Computed values

| compound | space group | measured | method | G_H [GPa] | E_VRH [GPa] | elastic tensor component C11 [GPa] | elastic tensor component C12 [GPa] | elastic tensor component C44 [GPa] |
|---|---|---|---|---|---|---|---|---|
| cubic barium zirconate | Pm-3m | shear modulus = 103 GPa, Young's modulus = 243 GPa | PBE | 92.72 | 230.6 | 290.2 | 79.45 | 85.13 |